Calculated properties

formula	symmetry	system	measured	method	result
NbSe2Cl2	C2/m	-	-	r²SCAN	calculated least direct gap 1.14 eV
cubic Li (lithium)	Im-3m, No. 229	started as bcc	volume = 21.63 Å³/atom (293 K, diffraction)	PBEsol	volume 20.1 Å³/atom
wurtzite BP	P63mc	-	BP (F-43m): volume = 11.77 Å³/atom (diffraction)	PET-MAD-S 1.6 (machine-learned potential)	volume 11.7 Å³/atom
trigonal RuNi	P-3m1, No. 164	-	-	r²SCAN	density of states within about 0.2 eV of the Fermi level 1.321 states/eV per atom; mean Fermi velocity 2.941 10⁵ m/s
tetragonal KNb$_{4}$O$_{5}$F	P4/mmm, No. 123	-	-	r²SCAN	calculated band gap 0.00 eV
Rh3Pt	P-6m2	-	-	PET-OMAD-S (machine-learned potential)	lowest optical phonon at the zone centre (negative if imaginary) 69.07 cm⁻¹
orthorhombic LiMnGeF$_{7}$	Pnn2, No. 34	-	-	HSE06	calculated least direct gap 4.98 eV
tetragonal Ti$_{5}$Ru$_{4}$Cu$_{4}$	I4/mmm, No. 139	-	-	r²SCAN	volume 13.7 Å³/atom
cubic KCu$_{3}$Te$_{3}$	Pm-3n, No. 223	-	-	r²SCAN	formation energy -0.35 eV/atom
chalcopyrite lithium aluminum telluride	-	-	-	r2SCAN+rVV10	largest Brillouin figure n⁷p²/ρv 297.7 10⁻⁹ m² s/kg; change of the mean refractive index with pressure 14.48 10⁻³ per GPa; largest stress-optic coefficient 40.8 per TPa; largest acousto-optic figure of merit for longitudinal sound 11.65 10⁻¹⁵ s³/kg
rhombohedral LaBiMn$_{2}$O$_{6}$	R3, No. 146	-	-	r²SCAN	size of the spin polarisation at Fermi level 100 %; lead of parallel spins over the best other order 66.5 meV per magnetic atom
tetragonal WMoN	I-4m2, No. 119	on the lattice of TiMoN	-	PBE	density of states within about 0.2 eV of the Fermi level 0.635 states/eV per atom
orthorhombic BaAl$_{2}$Si$_{2}$	Pnma, No. 62	-	-	r²SCAN	magnetic moment 0.00 μB/atom
half-Heusler lanthanum platinum bismuthide	-	-	-	r²SCAN	volume 27.8 Å³/atom
monoclinic PbCdF$_{4}$	P2/c, No. 13	-	-	r²SCAN	volume 15.9 Å³/atom
rhombohedral GeC (germanium carbide)	R-3m, No. 166	+2.4% uniaxial strain along [0001], other dimensions held	-	PBE+D3	calculated band gap 0.33 eV